Simulation summary

Ni2LiP2 [I4/mmm]; r²SCAN; mean atomic volume: 12.7 Å³/atom; vs observed: volume 13.04 Å³/atom (diffraction)
OsCoY [Imma]; r²SCAN; mean atomic volume: 16.9 Å³/atom
Rh4Zr3As4 [Pm]; r²SCAN; g(E_F): 0.64 per eV per atom
Cu2SnTe2Se [Imm2]; r²SCAN+rVV10; shear modulus: 23 GPa; E: 60 GPa
RhGeF6 [P-1]; HSE06; computed minimum direct energy gap: 3.38 eV
Zn5Pt6Sc [Cmmm]; r²SCAN; absorptive part of the interband relative permittivity at 3 eV: 14; absorptive part of the interband relative permittivity at 5 eV: 8.1
V2Ca4O9 [P21/m]; r²SCAN+U; net magnetization: 0.00 μB per atom
AuBa2O2Br [R-3m]; r²SCAN; mean atomic volume: 27.1 Å³/atom